DFT results

Task: estimate the DFT-r2SCAN result for the La-Mg-Zn compound LaMgZn (space group Pmma).
Answer: real part of the relative permittivity at 633 nm -15 and ε_2 at 633 nm 19

Task: estimate the DFT-r2SCAN result for the Cu-Sn compound Cu2Sn3 (space group P6_3/mmc).
Answer: real part of the relative permittivity at 633 nm -27 and ε_2 at 633 nm 22

Q: What does MACE-MPA-0+D3(BJ) (machine-learned potential) give for Ag2BGaO4 (space group I-4)?
A: The lowest zone-centre optic mode frequency (negative when imaginary) is 64.65 cm^-1.

Q: What does DFT-r2SCAN give for MgZn3S4 (magnesium zinc sulfide) (space group Pm) (at a temperature of 300 K)?
A: The κ_L,a is 17 W/m·K, the b-axis lattice thermal conductivity is 18 W/m·K and the c-axis phonon thermal conductivity k_ph is 14 W/m·K.

Task: estimate the r2SCAN+rVV10 result for the Sr-Ga compound Sr2Ga (space group C2/m).
Answer: stiffness coefficient c11 33.3 GPa, stiffness coefficient c12 10.6 GPa, stiffness coefficient c13 11.0 GPa, stiffness coefficient c22 45.9 GPa, stiffness coefficient c23 13.5 GPa and stiffness coefficient c33 32.6 GPa

Q: What does r2SCAN + spin-orbit coupling give for negative charge carriers (e⁻) in K2CuVSe4 (potassium copper vanadium selenide) (space group Fddd) (remark: The undoped crystal's own electrons and holes change the coefficient by 10 μV/K or more up to 10¹⁹ per cm³ at 900 K, and the second set's often at heavier doping and lower temperature too. Those values hang on the gap, and on giving electrons and holes the same relaxation time. r2SCAN usually makes a gap too narrow)?
A: The Seebeck coefficient at room temperature and a carrier concentration of 1e+18 cm⁻³ is -660 uV/K, the Seebeck coefficient at room temperature and a carrier concentration of 1e+19 cm⁻³ is -462 uV/K, the Seebeck coefficient at room temperature and a carrier concentration of 1e+20 cm⁻³ is -266 uV/K and the Seebeck coefficient at room temperature and a carrier concentration of 1e+21 cm⁻³ is -88 uV/K.

Task: estimate the DFT-r2SCAN result for Ti6GaAs2 (space group P-62m).
Answer: electronic density of states near the Fermi level (within about 0.2 eV) 0.399 states/eV per atom

Q: What does DFT-r2SCAN give for Ir2Si3 (iridium silicide) (space group P6_3/mmc)?
A: The ε_2^inter(0.5 eV) is 32, the ε_2^inter(0.75 eV) is 37, the ε_2^inter(1 eV) is 19, the ε_2^inter(1.25 eV) is 17, the ε_2^inter(1.5 eV) is 15 and the ε_2^inter(2 eV) is 11.

Q: What does DFT-r2SCAN give for Sb2SiTa4 (space group I4/mcm)?
A: The real part of the relative permittivity at 633 nm is 7.0 and the ε_2 at 633 nm is 25.

Task: estimate the DFT-r2SCAN result for CMoN5Nb5 (space group P3m1).
Answer: unit cell dimension a 2.957 angstrom, cell parameter along the c axis 17.16 angstrom, D_calc 8.210 g cm⁻³ and avg. NN distance r_NN 2.204 angstrom

Q: What does DFT-HSE06 give for As2CaSi (space group I-42d)?
A: The calculated VBM–CBM gap is 1.6 eV.

Task: estimate the r2SCAN+rVV10 result for CsCuZnS2 (space group Cmme).
Answer: m_e* along b 0.42 m₀, electron m* (∥ c) 0.44 m₀ and m_e* along a 0.50 m₀

Task: estimate the r2SCAN+rVV10 result for Ce3TiSb5 (cerium titanium antimonide) (space group P6_3/mcm).
Answer: main component V_zz of the EFG tensor at Ti -3.70 ×10²¹ V/m², electric field gradient asymmetry η at the titanium nucleus 0.00, size of the Ti NMR quadrupolar coupling C_Q 22.1 MHz and Ti NQR frequency ν_NQR (highest line) 4.74 MHz

Q: What does SevenNet-l3i5 (machine-learned potential) give for Ba2ScHfO6 (space group Fm-3m)?
A: The lowest zone-centre optic mode frequency (negative when imaginary) is 55.79 cm^-1.

Task: estimate the DFT-PBEsol result for the Y-Co-Ga compound YCoGa2 (space group Cmcm) (remark: without LO-TO splitting).
Answer: ω_max(Γ) 240 cm^-1

Q: What does phonons at Γ and the response to a field (r2SCAN) give for Cu2GaAlTe2S2 (space group C2)?
A: The AMSET input static dielectric constant ε_0 is 10.8 and the effective PO phonon energy ħω_PO is 36 meV.

Task: estimate the r2SCAN+rVV10 result for C10H8CoN14 (space group C2/c).
Answer: valence-band hole effective mass at an angle of 11° to a 29 m₀ and b-axis hole mass m_h,b 33 m₀

Task: estimate the DFT-r2SCAN result for an O interstitial (O_i) in ScNbP (scandium niobium phosphide) (space group Pnma).
Answer: binding energy E_b of one inserted O atom 4.09 eV, relaxation volume of one O interstitial 9.6 Å^3 and change in total magnetic moment of the cell on adding one O atom 0.00 μB

Q: What does r2SCAN+rVV10 give for orthorhombic Pd3B (110)/tetragonal NbAs (001)?
A: The shortest film–substrate distance is 2.34 angstrom.

Q: What does DFT-HSE06 give for chalcopyrite silver aluminum ditelluride?
A: The calculated VBM–CBM gap is 2.1 eV.
When it is measured, the band gap is 2.35 eV (chalcopyrite).

Task: estimate the DFT-r2SCAN result for HoNaO4Si (space group Pnma).
Answer: mean atomic volume 13 Å³/atom

Q: What does DFT-r2SCAN give for the Y-Mg-Tl compound YMgTl (space group P-62m)?
A: The L* (CIELAB colour) is 82, the CIELAB a* (+ red, − green) is -2, the b* value is 3 and the C* value in CIELAB color space is 3.

Q: What does DFT-PBEsol give for Zr3WN4 (zirconium tungsten nitride) (space group Pmm2)?
A: The electronic density of states near the Fermi level (within about 0.2 eV) is 0.388 states/eV per atom, the VRH shear modulus G is 162.2 GPa, the VRH Young's modulus is 410.9 GPa, the Poisson's ratio (Hill) is 0.266, the polycrystalline longitudinal sound velocity is 7.314 km/s and the isotropic aggregate V_S is 4.128 km/s.

Task: estimate the DFT-HSE06 result for a (1 0 0)-oriented surface of Ba-Sr-Sn compound BaSrSn (space group Pnma) (Ba termination above Sr, from the bulk band edges).
Answer: surface ionization energy 2.1 eV

Task: estimate the r2SCAN+rVV10 shifted to the HSE06 gap result for Tl2ZrCl5F (space group I4mm).
Answer: absorption threshold for vertical transitions at α = 1 μm⁻¹ 4.82 eV, calculated blueshift of the absorption onset from the bandgap 0.50 eV, absorption threshold for vertical transitions at α = 10 μm⁻¹ 5.08 eV, absorption coefficient at 589 nm from direct transitions 0.00 per μm and theoretical maximum power conversion efficiency of a 0.5 μm thick solar cell from direct absorption 0.0 %

Task: estimate the GW (G0W0 from r2SCAN) result for a sheet of γ-InSe (space group R3m) (2 layers).
Answer: calculated VBM–CBM gap 2.3 eV
Experiment gives InSe (gamma, layered, R3m) an optical gap of 1.9 eV (few layers, 2 layers, photoluminescence).

Q: What does r2SCAN+U give for CuCoPu2O8 (copper cobalt plutonium oxide) (space group Cmmm)?
A: The D_calc is 8.49 g cm⁻³ and the spin-orbit-corrected formation energy per atom is -2.254 eV atom⁻¹.

Q: What does r2SCAN+rVV10 give for amorphous Hf-Lu-Si-O-N (cation ratio Hf:Lu:Si = 55:40:5, N/(N+O) = 0.5) (remark: a learned potential made the glass)?
A: The material density is 9.51 g cm⁻³.

Q: What does DFT-r2SCAN give for Rb6ThF12 (rubidium thorium fluoride) (space group R-3)?
A: The mean atomic volume is 23 Å³/atom.

Q: What does r2SCAN+rVV10 with HSE06 band edges give for a Cd antisite on the Te site (Cd_Te) in MgCd4Te5 (magnesium cadmium telluride) (space group I-4m2) (Wyck. 2c, x/a = 0, y/b = 0.5, z/c = 0.25) (remark: further charges may be stable)?
A: The (2+/0) defect level above the top of the valence band is 0.94 eV, the (2+/0) defect level below the bottom of the conduction band is 0.92 eV, the (0/-) defect level above the top of the valence band is 1.64 eV and the (0/-) defect level below the bottom of the conduction band is 0.23 eV.

Q: What does r2SCAN+rVV10 give for cubic La2Hf2O7 (110)/trigonal SrMg2As2 (0001)?
A: The work of separation per unit area is 0.86 J m-2, the shortest film–substrate distance is 1.99 angstrom and the interface dipole barrier is -0.92 eV.

Task: estimate the DFT-r2SCAN result for the Ca-Ni-Au compound Ca4NiAu3 (space group Cm).
Answer: mean atomic volume 24 Å³/atom